Computed values

[r2SCAN meta-GGA] CaPdGa₄ (Pmma): Pd quadrupolar coupling magnitude = 32.3 MHz, frequency of the uppermost Pd NQR line = 8.91 MHz
[r2SCAN meta-GGA] K₂Cu₂ThS₄ (C2/m): average volume of potassium atoms by Bader partitioning = 21.4 Å³, average volume of copper atoms by Bader partitioning = 13.5 Å³, average volume of thorium atoms by Bader partitioning = 20.3 Å³, average volume of sulfur atoms by Bader partitioning = 29.6 Å³
[r2SCAN+rVV10] TbHg(111) (Pm3̄m)/BaTe₃(100) (P4̄2₁m) (remark: this method failed a lab check: work of separation): work per unit area to separate the interface into two free surfaces = 3.05 J/m2
[r2SCAN meta-GGA] SrLa₃Pd₈ (R3m): unscreened intraband plasma energy = 3.27 eV, energy of the lowest-lying plasmon = 9.11 eV, αs (opaque sample) = 43 %, luminous transmittance of a 10 nm thick film = 25 %, spectral width of the indefinite-permittivity range = 0.00 eV, mean imaginary dielectric constant ε₂ due to interband transitions at wavelengths of 800 to 2500 nm = 36
[r2SCAN shifted to the HSE06 gap] CdSiP2 (I-42d): RI at 589 nm (polarization ⊥ c) = 3.38, refractive index along the c axis at 589 nm = 3.35; vs measured: refractive index = 3.414 (at 632.8 nm, in the basal plane, 300 K), refractive index = 3.11 (at 1064 nm, along c, quoted index for the pump beam)
[BEEF-vdW] Sb4Te3 (R-3m), Se substituting for Te (3-fold site), 1 in 12: theoretical energy of the lowest unoccupied state relative to the highest occupied state = 0.000 eV
[PBEsol+SOC] Nb₇Pt (I4/mmm): theoretical band gap Eg = 0.00 eV
[HISS] L12 MnNi₃, +1% uniaxial strain along [001]: volume per atom = 11.6 Å3/atom; vs measured: unstrained MnNi3 (Pm-3m): volume = 11.60 Å³/atom (diffraction)
[r2SCAN+rVV10] LiSrCdAsS (P3̄m1): net magnetization = 0.00 μB per atom
[r2SCAN meta-GGA] Pd5Pt2Au2 (P-1): theoretical band gap Eg = 0.00 eV
[r2SCAN meta-GGA] HfZrGa (Fmmm), at 600 K: 3rd-order/2nd-order force ratio in percent for thermal displacements with classical statistics = 19, percentage contribution of four-phonon processes to the scattering of heat-carrying phonons = 11, coherence contribution to lattice thermal conductivity in percent = 3
[r2SCAN meta-GGA] GaAl₃SbAs₃ (P3m1), -1.2% biaxial strain in the (0001) plane: volume per atom = 24.0 Å3/atom
[HSE06 hybrid DFT] Sb8Se9S3 (P-1), Se vacancy, site 2i at 0.02 0.31 0.79 (remark: further charges may be stable): transition level ε(2+/0) measured from the VBM = 0.90 eV, transition level ε(2+/0) measured down from the CBM = 0.58 eV
[r2SCAN meta-GGA] La2Cu3AuAl4 (P-4m2): modulus of rigidity (G) = 40.2 GPa, Young's modulus = 105 GPa, Poisson's ratio ν = 0.31, density = 6.69 g/cm3, bulk modulus = 91.4 GPa, Ranganathan–Ostoja-Starzewski anisotropy index = 0.55
[DFT (PBEsol)] Zn2AlBiO6 (R3): volume per atom = 10.8 Å3/atom
[r2SCAN meta-GGA] Ta2Nb3CN4 (P3m1): density = 10.75 g/cm3, nearest-neighbor distance averaged over all atoms = 2.217 Å, unit-cell edge length a = 2.966 Å, c = 14.37 Å, average distance from the Nb site to its 6 nearest neighbors = 2.243 Å